Computed values

Task: estimate the HSE06 result for maricite-type NaMnPO₄.
Answer: computed E_gap 5.0 eV
Measurements on it find a band gap of 5.18 eV (powder, UV-vis absorption).

Q: What does r2SCAN+U give for Rb₂InMoF₆ (Fm3̄m, no. 225)?
A: The computed E_gap is 3.9 eV.

Task: estimate the HSE06 result for LaIn₂S₄ (Cmcm, no. 63).
Answer: computed E_gap 0.0 eV

Task: estimate the HSE06 result for In(IO3)3 (R-3).
Answer: computed E_gap 4.5 eV

Q: What does r2SCAN give for TiTaMn (I4mm, no. 107)?
A: The computed E_gap is 0.0 eV.

Q: What does HSE12s+SOC give for Sc₃IrGa₂Al₃ (P6̄2m, no. 189)?
A: The computed E_gap is 0.0 eV.

Task: estimate the RS-DDH result for InGaAlP₃ (P6₃mc, no. 186).
Answer: computed E_gap 1.8 eV

Task: estimate the r2SCAN0 result for Ag3VO4 (C2/c).
Answer: computed E_gap 3.3 eV

Task: estimate the HSE06 result for NaSrAlH₆ (F4̄3m, no. 216).
Answer: computed E_gap 3.6 eV

Q: What does LC-ωPBE give for KCu₄AsS₄ (P2₁, no. 4) (geometry optimized with r2SCAN)?
A: The computed E_gap is 6.8 eV.

Task: estimate the HSE06 result for InGaN₂ (P3̄m1, no. 164) (same cell size and shape as InAlN₂).
Answer: computed E_gap 1.7 eV
When In0.5Ga0.5N (alloy, wurtzite, P63mc) is measured, the band gap is 1.75 eV (film, 295 K, optical absorption).

Task: estimate the evGW0 result for Ag₅IO₆ (R3̄c, no. 167) (geometry optimized with r2SCAN).
Answer: computed E_gap 1.3 eV
Experiment gives Ag5IO6 (R-3c) a band gap of 1.4 eV (optical).

Task: estimate the HISS result for Rh2In3 (P-3m1) (-2.4% uniaxial strain along [0001]).
Answer: computed E_gap 0.0 eV

Task: estimate the HSE06 result for TlScS2 (P63/mmc).
Answer: computed E_gap 1.4 eV
When TlScS2 (P63/mmc) is measured, the band gap is 1.51 eV (optical).

Task: estimate the TM result for Ba₄Sr₂N₃H₃ (C2/m, no. 12).
Answer: computed E_gap 1.7 eV

Q: What does HSE12s give for Ca4Cu3AuGa2 (Cm)?
A: The computed E_gap is 0.0 eV.

Q: What does r2SCAN give for K₃SrScTi₃O₁₀ (Pm, no. 6)?
A: The computed E_gap is 3.7 eV.

Q: What does HSE06 give for Rb₂AcYS₄ (P2/m, no. 10)?
A: The computed E_gap is 3.5 eV.

Q: What does HSE06 give for ErAgGe (P6̄2m, no. 189) (remark: 4f levels left out)?
A: The computed E_gap is 0.0 eV.
Measurements on it find a band gap of 0 eV (metallic, no gap).

Q: What does r2SCAN give for the Ga₂Al₂BAs₅(112̄0) surface (R3m, no. 160) (7.8 Å thick layer)?
A: The computed E_gap is 1.2 eV.

Task: estimate the r2SCAN+rVV10 result for 2H-MoSe2 (P63/mmc).
Answer: computed E_gap 1.1 eV
Measurements on it find a band gap of 1.1 eV (layer-type).

Task: estimate the HSE06 result for CsThSe₂Cl (P2₁/m, no. 11).
Answer: computed E_gap 3.1 eV

Q: What does HSE06 give for MgV₃I₈ (C2/m, no. 12)?
A: The computed E_gap is 3.7 eV.

Task: estimate the HSE12 result for Pb4Ge3Sn (R3m).
Answer: computed E_gap 0.0 eV

Q: What does HSE06 give for LaSbO (I4/mmm, no. 139)?
A: The computed E_gap is 0.0 eV.

Task: estimate the r2SCAN result for Y₃HfGa₁₂ (P4/mmm, no. 123).
Answer: computed E_gap 0.0 eV

Task: estimate the HSEsol result for SbN₃ (R3, no. 146).
Answer: computed E_gap 1.2 eV

Task: estimate the r2SCAN+rVV10 result for Ge₄P₃ (R3̄m, no. 166).
Answer: computed E_gap 0.0 eV

Q: What does HSE06 give for Hf₃TiSe₅Te₃ (P3m1, no. 156) (2 GPa)?
A: The computed E_gap is 0.0 eV.

Task: estimate the HSE06 result for CaGa2As2 (R-3m).
Answer: computed E_gap 0.4 eV

Q: What does HSE06 give for YCuSeTe (R-3m) (on the lattice of LaCuSeTe)?
A: The computed E_gap is 1.5 eV.

Task: estimate the HSE06+D3 result for Nd₃AlTe₆ (Cmc2₁, no. 36) (remark: 4f levels left out).
Answer: computed E_gap 1.4 eV